{"formula": "Sc3HfZn4", "sg": "P4/mmm", "xc": "r²SCAN+SOC", "formation enthalpy [eV per atom]": -0.37}
{"formula": "B2 NiMn", "case": "under uniaxial strain of -0.8% in the [110] direction", "xc": "DFT-r2SCAN", "mean atomic volume [Å3/atom]": 12.4, "measured": "unstrained NiMn (Pm-3m): volume 13.23 Å³/atom (diffraction)"}
{"formula": "F-43m BeTe(110) on F-43m GaAs(110)", "xc": "r²SCAN+rVV10", "band offset VBM(BeTe) − VBM(GaAs) [eV]": -0.19}
{"formula": "NbAu3", "sg": "P4/mmm, No. 123", "xc": "DFT-r2SCAN", "wavelength of the dip in reflectivity [nm]": 460, "minimum reflectance of the dip [%]": 41}
{"formula": "Ca3Si2O7", "sg": "Ima2", "case": "holes", "xc": "HSE06+SOC", "remark": "The holes are so heavy that they may hop rather than move in bands, which the calculation assumes", "Seebeck coefficient α for a doping density of 1e+18/cm³ at room temperature [μV K⁻¹]": 736, "Seebeck coefficient α for a doping density of 1e+19/cm³ at room temperature [μV K⁻¹]": 538, "Seebeck coefficient α for a doping density of 1e+20/cm³ at room temperature [μV K⁻¹]": 340, "Seebeck coefficient α for a doping density of 1e+21/cm³ at room temperature [μV K⁻¹]": 150}
{"formula": "MnFeCd", "sg": "Pnma", "xc": "DFT-HSE06", "D(E) averaged from about 0.4 eV below to about 0.4 eV above EF [states/eV per atom]": 0.301, "spin polarization around the Fermi energy [%]": -19.41, "maximum spin magnetic moment on a single atom [Bohr magnetons]": 4.327}
{"formula": "BaH2I", "sg": "Amm2, No. 38", "xc": "r²SCAN+rVV10", "convex hull distance ΔE_hull [meV per atom]": 33, "atomisation energy per atom [eV per atom]": 3.16, "calculated density [g/cm3]": 4.32, "formation energy per atom including spin-orbit coupling [eV per atom]": -1.064}
{"formula": "Sr2SiSe2S2", "sg": "Ama2, No. 40", "xc": "a model fitted to full electron-phonon transport (PBEsol, on bands fitted to HSE06's, with spin-orbit coupling)", "p-type PF_max (averaged over directions, model fitted to full electron-phonon matrix elements) [μW/(cm K²)]": 2.1, "optimal orientation-averaged n-type S²σ from a model fitted to full e-ph matrix elements [μW/(cm K²)]": 3.2}
{"formula": "C16H6F10N2", "sg": "P-1, No. 2", "xc": "r²SCAN+rVV10", "bulk-to-shear modulus ratio": 2.39, "longitudinal wave speed cL [km s⁻¹]": 3.40, "transverse sound velocity [km s⁻¹]": 1.76, "mean sound velocity vm [km s⁻¹]": 1.97, "Debye temperature [K]": 269, "minimum lattice thermal conductivity [W/(m K)]": 0.81}
{"formula": "Bi3NbO7", "sg": "C2221", "case": "holes", "xc": "HSE06+SOC", "Seebeck coefficient α for a doping density of 1e+18/cm³ at 900 K [μV K⁻¹]": 787, "Seebeck coefficient α for a doping density of 1e+19/cm³ at 900 K [μV K⁻¹]": 588, "Seebeck coefficient α for a doping density of 1e+20/cm³ at 900 K [μV K⁻¹]": 390, "Seebeck coefficient α for a doping density of 1e+21/cm³ at 900 K [μV K⁻¹]": 192}
{"formula": "cubic CaZrO3", "xc": "r²SCAN+D3", "unit cell dimension a [angstrom]": 4.101, "measured": "a = 4.02 Å (diffraction)"}
{"formula": "VFeCo2", "sg": "R-3m, No. 166", "xc": "DFT-r2SCAN", "mean atoms-in-molecules (AIM) basin volume for V [Å³]": 9.4, "mean atoms-in-molecules (AIM) basin volume for Fe [Å³]": 11.9, "mean atoms-in-molecules (AIM) basin volume for Co [Å³]": 11.9}